Computed values

When Pu2TeI2 [R-3m] is calculated with r²SCAN+rVV10, the energy above hull is 0.0 meV/atom, the cohesive energy is 3.99 eV/atom, the states at Fermi level is 0.44 per eV per atom, the unenhanced Sommerfeld coefficient is 5.20 mJ/(mol K²), the density is 7.93 g/cm³ and the formation energy with spin-orbit coupling is -1.287 eV/atom.

We ran r²SCAN+U on RbNp2Cl8 [P-1, No. 2] and found that its energy above hull is 25 meV/atom, its states at Fermi level is 0.45 per eV per atom, its unenhanced Sommerfeld coefficient is 11.7 mJ/(mol K²), its density is 4.79 g/cm³ and its states at Fermi level with spin-orbit coupling is 0.54 per eV per atom.

When Pd3AuP8 [R-3, No. 148] is calculated with r2SCAN, the energy above hull is 93 meV/atom, the cohesive energy is 3.88 eV/atom, the states at Fermi level is 0.43 per eV per atom, the unenhanced Sommerfeld coefficient is 12.1 mJ/(mol K²), the density is 6.51 g/cm³ and the formation energy with spin-orbit coupling is -0.324 eV/atom.

We ran r2SCAN on ordered BaMg0.5Zn1.5 [Cmcm, No. 63] and found that its energy above hull is 42 meV/atom, its cohesive energy is 1.85 eV/atom, its states at Fermi level is 0.52 per eV per atom, its unenhanced Sommerfeld coefficient is 3.66 mJ/(mol K²) and its density is 4.67 g/cm³.

We ran r2SCAN on La2RhGa3 [Cm, No. 8] and found that its energy above hull is 83 meV/atom, its cohesive energy is 4.41 eV/atom, its states at Fermi level is 0.63 per eV per atom, its unenhanced Sommerfeld coefficient is 8.94 mJ/(mol K²) and its density is 7.27 g/cm³.

When CrFe7Al4 [P-3m1, No. 164] is calculated with r2SCAN, the energy above hull is 87 meV/atom, the cohesive energy is 4.34 eV/atom, the states at Fermi level is 0.50 per eV per atom, the unenhanced Sommerfeld coefficient is 14.0 mJ/(mol K²) and the density is 6.21 g/cm³.

We ran r2SCAN on Sr2CuAu2 [C2/m, No. 12] and found that its energy above hull is 52 meV/atom, its cohesive energy is 3.47 eV/atom, its states at Fermi level is 0.44 per eV per atom, its unenhanced Sommerfeld coefficient is 5.25 mJ/(mol K²), its density is 8.04 g/cm³ and its formation energy with spin-orbit coupling is -0.609 eV/atom.

We ran r2SCAN on Mn2Sn [P63/mmc] and found that its energy above hull is 45 meV/atom, its cohesive energy is 3.25 eV/atom, its states at Fermi level is 0.51 per eV per atom, its unenhanced Sommerfeld coefficient is 3.57 mJ/(mol K²), its density is 7.13 g/cm³ and its formation energy with spin-orbit coupling is -0.013 eV/atom.

We ran r2SCAN on Hf4TaC5 [I4/m, No. 87] and found that its energy above hull is 2 meV/atom, its cohesive energy is 8.18 eV/atom, its states at Fermi level is 0.17 per eV per atom, its unenhanced Sommerfeld coefficient is 3.9 mJ/(mol K²), its density is 13.04 g/cm³ and its formation energy with spin-orbit coupling is -1.034 eV/atom.

We ran r²SCAN+rVV10 on CePaSe4 [P4/mmm, No. 123] and found that its energy above hull is 40 meV/atom, its cohesive energy is 5.44 eV/atom, its states at Fermi level is 0.41 per eV per atom, its unenhanced Sommerfeld coefficient is 5.76 mJ/(mol K²), its density is 7.07 g/cm³ and its formation energy with spin-orbit coupling is -1.778 eV/atom.

When NbAuZn2 [P4/mmm, No. 123] is calculated with r2SCAN, the energy above hull is 58 meV/atom, the cohesive energy is 3.37 eV/atom, the states at Fermi level is 0.33 per eV per atom, the unenhanced Sommerfeld coefficient is 3.16 mJ/(mol K²), the density is 11.07 g/cm³ and the formation energy with spin-orbit coupling is -0.173 eV/atom.

When BaPd2As [I41/amd, No. 141] is calculated with r²SCAN+rVV10, the energy above hull is 134 meV/atom, the cohesive energy is 4.29 eV/atom, the states at Fermi level is 0.29 per eV per atom, the unenhanced Sommerfeld coefficient is 2.72 mJ/(mol K²) and the density is 6.54 g/cm³.

When Y2MgRh5B2 [P4/mbm, No. 127] is calculated with r2SCAN, the energy above hull is 0.0 meV/atom, the cohesive energy is 5.76 eV/atom, the states at Fermi level is 0.38 per eV per atom, the unenhanced Sommerfeld coefficient is 8.9 mJ/(mol K²) and the density is 8.43 g/cm³.

Experimentally, SrRuO3 (Pnma) has a Sommerfeld coefficient of 30 mJ/(mol K²) (from 1 to 7 K, by relaxation calorimetry, on a polycrystal). Experimentally, SrRuO3 (orthorhombic, Pnma) has a density of 6.484 g/cm³. We ran r2SCAN on monostrontium ruthenate (SrRuO3) [P63/mmc, No. 194] and found that its energy above hull is 44 meV/atom, its cohesive energy is 5.33 eV/atom, its states at Fermi level is 0.27 per eV per atom, its unenhanced Sommerfeld coefficient is 3.15 mJ/(mol K²) and its density is 6.22 g/cm³.

We ran r2SCAN on Sr3Rh3Ga8 [Immm] and found that its energy above hull is 114 meV/atom, its cohesive energy is 3.74 eV/atom, its states at Fermi level is 0.52 per eV per atom, its unenhanced Sommerfeld coefficient is 17.2 mJ/(mol K²) and its density is 6.74 g/cm³.

When Na2U2HfS6 [C2/m, No. 12] is calculated with r2SCAN, the energy above hull is 57 meV/atom, the cohesive energy is 5.14 eV/atom, the states at Fermi level is 0.07 per eV per atom, the unenhanced Sommerfeld coefficient is 1.9 mJ/(mol K²), the density is 5.48 g/cm³ and the formation energy with spin-orbit coupling is -1.750 eV/atom.